DFT results

Mg3 N2 in R-3c, ε_[0001] = +0.5%, uniaxial by mBJ => theoretical smallest direct gap 2.501 eV [lab value: unstrained Mg3 N2 (Ia-3): band gap = 2.8 eV]
BaGeSi3O9 in P-6c2, Al on Si's site by r²SCAN with HSE06 band edges (remark: further charges may be stable) => zero phonon line (electron capture at charge 0) 4.08 eV, relaxation energy (electron capture at charge 0) 1.35 eV, mean phonon energy (electron capture at charge 0) 71 meV, classical barrier to nonradiative capture (electron capture at charge 0) 1.37 eV, emission peak if radiative (electron capture at charge 0) 2.72 eV, emission width at 300 K (electron capture at charge 0) 0.78 eV
Ca5Mg4Ag in P4/mmm by r²SCAN => width of hyperbolic range 0.00 eV, mean interband ε2 from 800 to 2500 nm 8.4
Cd1 Cu3 Fe4 O12 in Im-3 by r²SCAN+U => volume 10 Å³ per atom
Ba2 Ir1 O4 in I4/mmm by r²SCAN => states at the Fermi level per eV per atom of its element (Ba 5d) 0.053, states at the Fermi level per eV per atom of its element (Ir 5d) 1.45, states at the Fermi level per eV per atom of its element (O 2p) 0.25
Co1 Mn1 Pt6 in C2/m by r²SCAN => energy of formation -0.3 eV per atom
Ca1 Cr1 I1 O2 in C2/m by r²SCAN+U shifted to the HSE06 gap => refractive index at 589 nm (at 30° from c) 2.01, refractive index at 589 nm (along b) 2.03, refractive index at 589 nm (at 44° from a) 2.08
O12 Pt2 Sm5 in C2/m by r²SCAN (remark: 4f levels left out) => states at Fermi level with spin-orbit coupling 0.39 per eV per atom
Cl1 O1 V1 in Pmmn by MS2 => energy of formation -2.2 eV per atom [lab value: formation enthalpy = -607 kJ/mol (298.15 K)]
Cd1 Hg3 S4 in Pmn2_1, S vacancy, Wyckoff position 2a (0, 0.83, 0.13) by HSE06 (remark: further charges may be stable) => transition level above valence band (+2/+1) 0.87 eV, transition level below conduction band (+2/+1) 0.02 eV, transition level above valence band (+1/0) 0.89 eV, transition level below conduction band (+1/0) 0.00 eV
Cl4 S1 Sc4 Se3 in Cmm2 by r²SCAN+D4 => exfoliation energy 11.9 meV/Å²
Rb2YBiTe4 in P2/m by r²SCAN+rVV10 => nearest neighbours (Y–Te) 3.11 Å, nearest neighbours (Bi–Te) 3.15 Å, nearest neighbours (Rb–Te) 3.61 Å
Ag1 Ce2 Li3 S6 in C2/m by r²SCAN+SOC => valence spin splitting 0.00 meV, valence spin splitting coefficient α 0.00 eV Å, conduction spin splitting 0.00 meV, conduction spin splitting coefficient α 0.00 eV Å
Cu3 Ga2 Pd3 in Pmmm by GGA-PBEsol => elastic Debye temperature 350.0 K
In3GaBi in P21/m by r²SCAN+rVV10 => resistivity times mean free path along worst axis 21.7 ×10⁻¹⁶ Ω m²
Rb4 Se8 U1 Y3 in R-3m by r²SCAN+rVV10 => other spins edge below the valence band top 2.08 eV, other spins edge above the conduction band bottom 0.12 eV
Imma NiFe2O4(010) [spinel (110)] on Pm-3m BaSnO3(110), fit 2 by r²SCAN+rVV10 => work of separation 2.91 J/m², shortest distance across 1.87 Å, interface dipole 0.416 eV
Mg1 Ru6 V5 in Immm, (0 0 1) surface plane, thickness t = 12.6 Å by HSE06 => density of states within about 0.2 eV of the Fermi level 0.537 states/eV per atom
K1 Pt2 Se3 in R-3m by r²SCAN+rVV10 => theoretical least direct gap 1.02 eV, theoretical band gap with spin-orbit coupling 0.89 eV
Ge2 Zr3 in P4/mbm, dilute Cu impurity by r²SCAN => heat of solution of Cu 0.61 eV, heat of solution of Cu at saturation 0.69 eV, change of volume by one atom of Cu -1.5 Å³, excess of the heat at saturation over that from the element 0.07 eV
Mo1 Rb2 Se4 in Pnma by r²SCAN and r²SCAN+rVV10 => electronic permittivity 5.25, ionic permittivity 2.79, refractive index 2.29, birefringence 0.150, reflectance below the gap 0.154, electronic polarisability 32.0 Å³ per formula unit
Ag2 F6 Pd1 Sr1 in P2_1/c by r²SCAN => field gradient Vzz (Ag) -8.68 ×10²¹ V/m², field gradient's asymmetry (Ag) 0.29, field gradient Vzz (Sr) -5.50 ×10²¹ V/m², field gradient's asymmetry (Sr) 0.42, quadrupole coupling size (Sr) 40.6 MHz, highest NQR line (Sr) 6.67 MHz
Hf3 Pd1 S6 in R-3 by r²SCAN => resistivity times mean free path along worst axis 252 ×10⁻¹⁶ Ω m²
Cs2GaH4F in P4/mmm by GGA-PBEsol => volume 20 Å³ per atom
zinc-blende InP in F-43m, at 600 K by r²SCAN+rVV10 => lattice thermal conductivity 25 W/(m K), isotopically pure lattice thermal conductivity 25 W/(m K), lattice thermal conductivity in 100 nm grains 8.9 W/(m K), lattice thermal diffusivity 16 mm²/s, isochoric heat capacity 1.58 MJ/(m³ K), heat capacity weighted anharmonic linewidth percent of frequency 0.86
beta-Si3N4, complex of a P dopant on a Si site and a P dopant on a Si site by HSE06 => net spin moment (charge +2) 0 μB, net spin moment (charge 0) 0 μB, net spin moment (charge -2) 0 μB
Al1 F5 Sr1 in P2_12_12_1 by r²SCAN => mean Bader basin volume (Sr) 16.4 Å³, mean Bader basin volume (Al) 3.0 Å³, mean Bader basin volume (F) 13.3 Å³
MgHf5Zn6 in Immm by r²SCAN => nearest neighbours (Hf–Zn) 2.79 Å, nearest neighbours (Mg–Zn) 2.79 Å
Sn3Te2S2 in C2/m by HSE06 => density of states within about 0.2 eV of the Fermi level 0.329 states/eV per atom
Cd3 Mg1 Se1 Te3 in Pmm2 by GW (G0W0@r²SCAN) => theoretical smallest direct gap 1.909 eV
Si(001)–Ni2Si interface, with Zr segregated at the interface by r²SCAN => interface energy 0.96 J/m²
CH6BF4N3 in R3m, at 4 GPa by HISS => theoretical band gap 8.2 eV [lab value: CH6BF4N3 (R3m) at ambient pressure: optical gap = 6.42 eV (UV transmission cut-off edge)]